Fd-3m ZnGa2O4(110) on Ia-3 Mg3P2(110) by r2SCAN+rVV10 -> interfacial work of separation 2.08 J/m2, shortest distance across the interface 1.95 angstrom, interface dipole potential step ΔV 1.39 eV
Sc2V3Sb4 in P6_3/mmc, No. 194 by r2SCAN+rVV10 (remark: the magnetic order is undecided) -> maximum local magnetic moment 1.07 Bohr magnetons, volume magnetization μ_0M 0.03 T, unsigned degree of spin polarisation at E_F 9 %
Ag3InTiTe4 in P-43m, No. 215 by r2SCAN+rVV10 -> m_e* (DOS) 6.1 mₑ, CB effective density of states at 300 K 3.8e+20 cm⁻³, energy separation to the next conduction band 0.16 eV, hole effective mass 1.0 mₑ, DOS effective mass m*_DOS (holes) 2.5 mₑ, N_V (300 K) 1e+20 cm⁻³
Ti2Sn in P6_3/mmc, No. 194, -1.5% [11-20] uniaxial strain by r2SCAN+rVV10 -> mean atomic volume 17.9 Å^3/atom [measured: unstrained Ti2Sn (P63/mmc): volume = 17.81 Å³/atom (diffraction)]
silver chromium thiophosphate (AgCrP2S6) in P2/c, No. 13 by r2SCAN+rVV10 -> Bader partial charge averaged over Ag sites 0.48 e, Bader partial charge averaged over Cr sites 1.38 e, Bader partial charge averaged over P sites 1.38 e, Bader partial charge averaged over S sites -0.77 e
Re3Pt12Ni in P4/mmm, No. 123 by r2SCAN+rVV10 -> average DOS within approximately ±0.4 eV of the Fermi level 0.975 states/eV per atom, DOS spin polarization near E_F -1.65 %, maximum local spin moment 1.879 Bohr magnetons
NiPt in I4_1/amd, No. 141 by DFT (r2SCAN) -> unscreened Drude plasma energy 5.76 eV, smallest principal value of unscreened ħω_p 5.68 eV, plasmonic quality factor −ε_1/ε_2 at 633 nm 0.72, total solar absorptance of an opaque surface 27 %, visible light transmittance of a 10 nm film 19 %, spectral extent of optical hyperbolicity 0.00 eV
ordered Hf0.5Ti0.5N in Pmmn, No. 59 by PET-OMat-S (machine-learned potential) (remark: without LO-TO splitting) -> ω_max(Γ) 556 cm-1